## Ir1 Nb1 Zn1 [Cmcm]
r2SCAN results
plasma frequency: 4.31 eV
rms Fermi velocity: 4.90 ×10⁵ m/s
resistivity times mean free path: 13.7 ×10⁻¹⁶ Ω m²
lowest plasma frequency: 3.97 eV
highest plasma frequency: 4.49 eV
resistivity times mean free path along best axis: 12.0 ×10⁻¹⁶ Ω m²

## Na₈CmO₆ [P1̄]
HSE06 results
computed band gap: 1.56 eV

## Se4 Si1 Sn2 [P2₁/m]
r²SCAN+rVV10 results
energy above hull: 43 meV/atom
cohesive energy: 3.67 eV/atom
density: 5.09 g/cm³
formation energy with spin-orbit coupling: -0.439 eV/atom

## F9 K3 Mn1 Zn2 [P4/mmm]
r²SCAN+U results
electrons per atom (filled shells, K 3p): 6.0
band centre from the valence band top (filled shells, K 3p): -12.64 eV
electrons per atom (filled shells, Zn 3d): 10
band centre from the valence band top (filled shells, Zn 3d): -5.02 eV
electrons per atom (filled shells, Mn 3d): 5.2
band centre from the valence band top (filled shells, Mn 3d): -1.79 eV

## Eu3TaAs3O [Pnma]
r²SCAN+rVV10 results
quadrupole coupling size (O): 0.113 MHz
highest NQR line (O): 0.031 MHz

## Co2 Ni1 Pa1 [P4/mmm]
r2SCAN results
energy of formation: -0.21 eV per atom

## Fe2 Ge3 Sc3 [Cmcm], double counting: fixed, bands: r2scan, kelvin: 600
r²SCAN+DMFT at 600 K with a fixed double counting results
magnetic ions' share of the states at the poorer edge of the gap by DMFT, taken as 0 if there is no gap or a wide band sets it: 0.00 %

## Al
r2SCAN results
volume: 15.9 Å³ per atom
experiment: volume 16.60 Å³/atom (diffraction)

## fergusonite-type YVO₄, Ag_V defect, 1 of 4 replaced
HSE06 results
remark: doubtful
computed widest gap near the Fermi level: 1.590 eV
experiment: YVO4 (I41/amd): optical gap 3.78 eV (at an unstated temperature, by optical absorption, on a single crystal)

## As2 Ca1 O6 [P3̄1m], neutral v_Ca defect, in the calcium-rich limit
r2SCAN results
defect formation energy: 13.00 eV

## TaW7 [P4/mmm]
r2SCAN results
plasma energy: 6.3 eV
root mean square Fermi speed: 0.89 ×10⁶ m/s
states of both spins at Fermi level: 0.31 per eV per atom
electron phonon coupling lambda: 0.18
transport electron phonon coupling: 0.19
phonon energy below which half of the transport coupling lies: 21 meV

## diopside (CaMgSi2O6) [C2/c], (110) surface
r2SCAN results
surface semilocal electron affinity: 1.78 eV
surface semilocal ionisation energy: 7.75 eV

## CsCl-type TiRu
r²SCAN+SOC results
computed band gap: 0.00 eV
experiment: band gap 0 eV (B2, a metal, no gap)

## P2 Rb1 S7 V1 [C2]
r²SCAN+rVV10 and HSE06 results
elastic constant (C46): -0.9 GPa

## S2 Sn1 [Fd3̄m], under 1 GPa
r2SCAN results
hole mass (harmonic mean over directions): 0.825 m_e

## Li3Sc2US6 [C2/m]
r2SCAN results
magnetisation: 0.15 T
spin polarisation at Fermi level: 99 %

## Au2 S1 Sn1 Te2 [Cmc2₁]
HSE06 results
computed band gap: 0.15 eV

## YPtIn [P-62m]
r2SCAN results
mean on site force constant (Y): 91 N/m
mean on site force constant (Pt): 99 N/m
mean on site force constant (In): 110 N/m

## P2 Rb1 Tl1 Zn2 [P3̄m1]
MS-B86bl results
energy of formation: -0.20 eV per atom

## Cs3 I1 O1 [P6₃/mmc]
r²SCAN+rVV10 results
bulk modulus: 13 GPa

## B2 Ba2 Mg1 O6 [R3̄m], Si_B defect
HSE06 results
transition level above valence band (+1/0): 3.37 eV
transition level below conduction band (+1/0): 3.24 eV
transition level above valence band (0/-1): 3.40 eV
transition level below conduction band (0/-1): 3.21 eV

## VOSe [C2/m]
r²SCAN+rVV10 results
energy of formation: -1.74 eV per atom

## As1 Ca1 Ge1 [P4/nmm]
r2SCAN results
mean Bader charge (Ca): 1.43 e
mean Bader charge (Ge): -0.06 e
mean Bader charge (As): -1.38 e

## monoclinic HfO₂, Mg_Hf–Al_Hf complex
HSE06 results
remark: the host may rearrange around Al_Hf–Mg_Hf(0); the host may rearrange around Al_Hf–Mg_Hf(-1)
transition level above valence band (0/-1): 0.84 eV
transition level below conduction band (0/-1): 4.84 eV